{"compound": "LaPd₂Pt", "space_group": "P4/mmm", "method": "r²SCAN", "plasma frequency [eV]": 4.66, "RMS Fermi velocity [×10⁵ m/s]": 7.96, "ρ·λ [×10⁻¹⁶ Ω m²]": 18.6, "lowest Drude plasma frequency [eV]": 4.44, "Drude plasma energy (maximum over directions) [eV]": 5.08, "figure of merit ρλ along the optimal transport axis [×10⁻¹⁶ Ω m²]": 16.1}
{"compound": "VPd₆Bi", "space_group": "P4/mmm", "method": "r²SCAN", "Bi quadrupolar coupling magnitude [MHz]": 50.2, "highest ν_NQR(Bi) [MHz]": 8.37}
{"compound": "ScAgGa₆", "space_group": "Cmmm", "method": "r²SCAN", "Vzz at the Sc nucleus [×10²¹ V/m²]": 1.21, "asymmetry parameter η of the Sc EFG tensor": 0.07, "Sc quadrupolar coupling magnitude [MHz]": 6.45, "highest ν_NQR(Sc) [MHz]": 1.38, "Vzz at the Ag nucleus [×10²¹ V/m²]": 8.46, "asymmetry parameter η of the Ag EFG tensor": 0.14}
{"compound": "(100) La₃AlBr₃ surface", "space_group": "Pm3̄m", "method": "r²SCAN", "remark": "on the La2AlBr side of (100), nearest to Al and La", "r2SCAN energy of H₂ fragments coadsorbed on neighboring sites [eV]": -0.24}
{"compound": "Na₂Mo₃Te₃O₁₆", "space_group": "C2", "method": "r²SCAN", "phonon frequency ω of the mode with the highest Raman intensity [cm^-1]": 215, "percent of the area under the Raman spectrum due to the strongest band": 8, "scattering efficiency of the strongest Raman line [×10⁻⁹ per cm per sr]": 360, "differential Raman cross section per unit volume summed over all lines [×10⁻⁹ per cm per sr]": 4300, "directionally averaged high-frequency permittivity": 4.19}
{"compound": "PtSe2 on PtSTe", "method": "r2SCAN+rVV10", "adhesion energy [meV Å⁻²]": 15.3, "interlayer separation [Å]": 3.62, "interface dipole (ID) [eV]": 0.260}
{"compound": "HgGa4P4Se", "space_group": "R3m", "system": "P vacancy, site 3a at 0 0 0.05", "method": "r2SCAN with HSE06 band edges", "remark": "further charges may be stable", "number of unpaired electrons in the +1 charge state": 0.00, "number of unpaired electrons in the 0 charge state": 1, "number of unpaired electrons in the -1 charge state": 0.00, "number of unpaired electrons in the -2 charge state": 1, "number of unpaired electrons in the -3 charge state": 0.00}
{"compound": "Zr₃Ni₂Pd₂Sb₄", "space_group": "Pm", "system": "free carriers (electrons)", "method": "HSE06 + SOC", "Seebeck coefficient S at T = 900 K and doping concentration 1e+18 cm⁻³ [μV K⁻¹]": -23, "Seebeck coefficient S at T = 900 K and doping concentration 1e+19 cm⁻³ [μV K⁻¹]": -23, "Seebeck coefficient S at T = 900 K and doping concentration 1e+20 cm⁻³ [μV K⁻¹]": -25, "Seebeck coefficient S at T = 900 K and doping concentration 1e+21 cm⁻³ [μV K⁻¹]": -35}
{"compound": "InGaN₂", "space_group": "I4̄2d", "system": "C_N defect", "method": "r2SCAN with HSE06 band edges", "PL FWHM (300 K, hole capture, initial charge -1) [eV]": 0.29}
{"compound": "CaRhGa2", "space_group": "Pnma", "method": "r²SCAN", "rhodium 4d occupation number per atom": 8.5, "rhodium 4d band centre (filled states only, Fermi level at zero) [eV]": -2.72, "gallium 4s occupation number per atom": 1.2, "gallium 4s band centre (filled states only, Fermi level at zero) [eV]": -6.86, "gallium 4p occupation number per atom": 2.4, "gallium 4p band centre (filled states only, Fermi level at zero) [eV]": -3.03}
{"compound": "Sr₂Ir₄GeAs₃", "space_group": "P4̄m2", "method": "r²SCAN", "Im ε_inter at ħω = 3 eV": 9.3, "Im ε_inter at ħω = 5 eV": 6.5}
{"compound": "Ba₅SrLa₂Fe₄O₁₅", "space_group": "Cc", "method": "r2SCAN+U", "μ_0M_s [T]": 0.27}
{"compound": "Cs₃MoF₈", "space_group": "I4̄2m", "method": "r2SCAN+U", "ΔHf [eV per atom]": -2.93}
{"compound": "Bi2Te3", "space_group": "C2/m", "method": "r2SCAN+rVV10 shifted to the HSE06 gap", "computed absorption threshold measured from the band-gap energy [eV]": 0.28, "direct-transition absorption onset at α = 10 × 10⁴ cm⁻¹ [eV]": 1.50, "α_direct at λ = 589 nm [per μm]": 67, "ideal PCE at 0.5 μm absorber thickness (direct transitions only) [%]": 23.5}
{"compound": "LaNi₂Ga₃", "space_group": "P6/mmm", "method": "r²SCAN", "hyperbolic window width [eV]": 0.00, "average interband dielectric loss factor ε″ over the 800–2500 nm band": 17}
{"compound": "c-BN(100)/CoAl₂O₄(100) heterostructure", "method": "r2SCAN+rVV10 with HSE06 band edges", "valence band offset Ev(BN) − Ev(CoAl₂O₄) [eV]": 0.47, "conduction band offset Ec(BN) − Ec(CoAl₂O₄) [eV]": 1.17}
{"compound": "CaLaGe₂", "space_group": "Amm2", "method": "r²SCAN", "La quadrupolar coupling magnitude [MHz]": 24.7, "highest ν_NQR(La) [MHz]": 5.23}
{"compound": "Ba₂CrS₃", "space_group": "Pnma", "system": "T/K = 300", "method": "r2SCAN+rVV10", "median speed of heat-carrying phonons along the highest-κ direction [km s⁻¹]": 1.3, "median heat-carrier lifetime in the most thermally conductive direction [ps]": 7.5}
{"compound": "tetragonal zirconium oxide", "system": "Pdᵢ defect", "method": "DD-RSH-CAM", "remark": "further charges may be stable", "zero-phonon line for hole capture in charge state +1 [eV]": 3.42, "average phonon energy ⟨ħω⟩ for hole trapping at a defect of charge +1 [meV]": 55, "PL FWHM (300 K, hole capture, initial charge +1) [eV]": 0.79}
{"compound": "C11H15N5OS2", "space_group": "P-1", "method": "r2SCAN+rVV10", "volume per atom [Å^3/atom]": 9.9}
{"compound": "zinc telluride (ZnTe)", "space_group": "F4̄3m", "system": "-1.5% equibiaxial strain in (001)", "expt.": "unstrained ZnTe (F-43m): band gap = 2.39 eV (2 K)", "method": "HSE06", "computed direct gap Eg,dir [eV]": 2.277}
{"compound": "Mn₃Rh₄Sn", "space_group": "I4/mmm", "method": "r²SCAN", "tin 5p occupation number per atom": 2.8, "tin 5p band centre (filled states only, Fermi level at zero) [eV]": -4.06}
{"compound": "yttrium mononitride (YN)", "space_group": "P6₃/mmc", "system": "T/K = 600", "method": "r²SCAN", "median speed of heat-carrying phonons along the highest-κ direction [km s⁻¹]": 3.4, "median heat-carrier lifetime in the most thermally conductive direction [ps]": 13}
{"compound": "CaInSCl", "space_group": "R3m", "method": "rVV10", "hole eff. mass (directional harmonic avg.) [m_0]": 0.657, "GH [GPa]": 11.59, "Young's modulus E in the Hill approximation [GPa]": 30.01, "elastic stiffness c11 [GPa]": 50.11, "elastic stiffness c12 [GPa]": 17.72}
{"compound": "C10H18I2O4Sn", "space_group": "C2/c", "method": "r2SCAN+rVV10 shifted to the HSE06 gap", "refractive index at 589 nm for light polarized nearly perpendicular to the ab plane": 1.75, "b-axis refractive index at 589 nm": 1.75, "589 nm refractive index along an indicatrix axis inclined at 6° to a": 1.80}
{"compound": "BABF (BaAl(BO₃)F₂)", "space_group": "P6̄2c", "method": "r²SCAN", "shear modulus of elasticity [GPa]": 43.0, "E-modulus [GPa]": 109, "Poisson coefficient": 0.27, "ρ [g/cm3]": 4.47, "K [GPa]": 74.4, "elastic anisotropy index Aᵁ": 0.23}
{"compound": "KRuIO₆", "space_group": "P312", "method": "r²SCAN", "Vzz at the K nucleus [×10²¹ V/m²]": -1.87, "asymmetry parameter η of the K EFG tensor": 0.00, "K quadrupolar coupling magnitude [MHz]": 2.73, "highest ν_NQR(K) [MHz]": 1.36, "Vzz at the Ru nucleus [×10²¹ V/m²]": -14.7, "asymmetry parameter η of the Ru EFG tensor": 0.00}
{"compound": "Y₄Rh₃Ir", "space_group": "P4/mmm", "method": "r²SCAN", "elastic modulus c11 [GPa]": 174, "elastic modulus c12 [GPa]": 89.1, "elastic modulus c13 [GPa]": 101, "elastic modulus c33 [GPa]": 166, "elastic modulus c44 [GPa]": 41.8, "elastic modulus c66 [GPa]": 32.1}
{"compound": "Ti₁₀In₃Sb₃", "space_group": "P6̄2m", "method": "r²SCAN", "400–700 nm absorption cross section per volume of a sphere in water in the small-particle limit [μm²/μm³]": 18, "700–1350 nm absorption cross section per volume of a sphere in water in the small-particle limit [μm²/μm³]": 4.5}
{"compound": "BaPbF6", "space_group": "R-3", "system": "Al on Pb's site", "method": "DD-RSH-CAM", "remark": "further charges may be stable", "charge-state transition level (0/-) referenced to the VBM [eV]": 4.00, "charge-state transition level (0/-) under the CBM [eV]": 4.47}
{"compound": "a-Dy₀.₇Al₀.₃O₁.₅ on top of 4H-SiC", "method": "r²SCAN", "remark": "a learned potential made the glass", "volumetric mass density of the gate dielectric [g/cm3]": 6.881, "ion-clamped dielectric constant of the insulator": 3.463}
{"compound": "RhNiZn2", "space_group": "P4/mmm", "method": "HSE06", "computed VBM–CBM gap [eV]": 0.00}